Hf3GeO8 (I-42m), Ge 3d5/2 core level; HSE06 hybrid DFT; BE relative to the VBM: 28.32 eV
orthorhombic CuGeO3 (Pmma); rVV10 (remark: not the ground state); softest optical mode frequency at q = 0 (negative if unstable): 57.79 cm-1
CsAlSeS (#40); DFT (PBEsol); orientationally averaged electronic relative permittivity ε_r,∞: 3.540; static refractive index n(0) averaged over directions: 1.881
LaIr2Sn2 (#139); r2SCAN meta-GGA; interband contribution to ε_2 at 3 eV: 12; interband contribution to ε_2 at 5 eV: 8.8
HgIn2S4 (Fd-3m); a photodiode's simulation (drift-diffusion, with HSE06's gap and AMSET on r²SCAN's bands); photodetector bandwidth: 10.51 GHz; bandwidth-efficiency product (BEP): 10.51 GHz; photocurrent density at saturation: 661.2 A/cm²; QE at 355 nm: 100 %
Al2SiSe (I-42d); r2SCAN meta-GGA; peak electromechanical coupling k² of the shear thickness mode: 1.0 %; maximum effective transverse piezoelectric coefficient e_31,f: 0.21 C/m2; maximum thin-film energy harvesting figure of merit: 0.44 GPa
Nb2PtSe4S2 (#12); r²SCAN+rVV10; interband contribution to ε_2 at 3 eV: 10; interband contribution to ε_2 at 5 eV: 12
B2 TiFe; MACE-MPA-0 (a learned potential that was trained on PBE), at its own relaxed structure and not DFT's; mean atomic volume: 13 Å3/atom [observed: volume 13.18 Å³/atom (diffraction)]
Na3Y3NpS8 (#166); r²SCAN shifted to the HSE06 gap; static index of refraction (electronic only): 2.14; optical permittivity ε_opt: 4.58; real part of the complex refractive index at 589 nm: 2.22; birefringence in the long-wavelength limit: 0.146; birefringence at 589 nm: 0.174; Abbe number: 18
Sr8CaP6 (#148); r²SCAN+rVV10; elastic shear modulus: 19.5 GPa; Young's modulus: 50.5 GPa; Poisson ratio: 0.30; ρ: 3.45 g/cc; bulk modulus (K): 38.5 GPa; elastic anisotropy (universal index): 2.5
HfZrBi4 (#97); r²SCAN+rVV10; magnitude of C_Q(Zr): 20.3 MHz; highest NQR transition frequency for Zr: 6.10 MHz; main component V_zz of the EFG tensor at Bi: -45.8 ×10²¹ V/m²; asymmetry parameter of the electric field gradient at Bi: 0.70; magnitude of C_Q(Bi): 467 MHz; highest NQR transition frequency for Bi: 74.7 MHz
Cu2CdGeS3Te (#8), (010) face, 11.9-Å-thick slab; PET-OMAD-S+D3(BJ) (machine-learned potential); surface energy σ: 0.9 J m⁻²
SrPt2Zn3 (#191); r2SCAN meta-GGA; N(E_F) including spin-orbit coupling: 0.38 per eV per atom
CsDyMgSe3 (Cmcm); r2SCAN meta-GGA (remark: 4f moments left out); net magnetization: 0.0 μB per atom
C14H32I4P2Se2 (P-1); r²SCAN+rVV10; mean atomic volume: 12 Å3/atom
Mo3VS7Te (#6); optPBE-vdW; formation energy per atom: -0.9 eV atom⁻¹